According to lab measurements, H12C6SN2O4 (P212121, Z = 4, 173 K, diffraction) has a unit cell volume of 970 Å³. According to lab measurements, Ca(BH4)2 (β, P42/m, Z = 2, 433 K) has a unit cell volume of 211 Å³. According to lab measurements, TlSbO3 (R-3, hexagonal axes, Z = 6, powder, X-ray diffraction) has a unit cell volume of 526 Å³. According to lab measurements, CaPtAs (I41md, Z = 12) has a unit cell volume of 765 Å³. According to lab measurements, BaEu2PdO5 (P4/mbm, 18 atoms per cell, diffraction) has a unit cell volume of 259 Å³. According to lab measurements, YVO4 (I41/amd, Z = 4, single crystal, 300 K) has a unit cell volume of 319 Å³. According to lab measurements, MnO (rock salt, Fm-3m, 8 atoms per cell, 298 K, X-ray diffraction) has a unit cell volume of 87 Å³. According to lab measurements, Sr3Sc2Cu2S2O5 (I4/mmm, Z = 2, powder X-ray diffraction) has a unit cell volume of 431 Å³. In the laboratory, KFeF4 (Pmn21, Z = 8, diffraction) shows a unit cell volume of 725 Å³. In the laboratory, La3LuSe6 (Pnnm, 40 atoms per cell, 193 K, diffraction) shows a unit cell volume of 1070 Å³. According to lab measurements, YHg (CsCl type, Pm-3m, 2 atoms per cell) has a unit cell volume of 50 Å³. In the laboratory, Li3TaO4 (C2/c, Z = 8, diffraction) shows a unit cell volume of 601 Å³. In the laboratory, AgInS2 (I-42d, Z = 4, single crystal, powder X-ray diffraction) shows a unit cell volume of 387 Å³. In the laboratory, Cs6C60 (bcc, Im-3, Z = 2, 300 K, X-ray powder diffraction) shows a unit cell volume of 1640 Å³. In the laboratory, La5Ge2C2 (Pbam, 18 atoms per cell, diffraction) shows a unit cell volume of 491 Å³. According to lab measurements, KFe2Se3 (Cmcm, 24 atoms per cell, 5 K, time-of-flight neutron powder diffraction) has a unit cell volume of 594 Å³.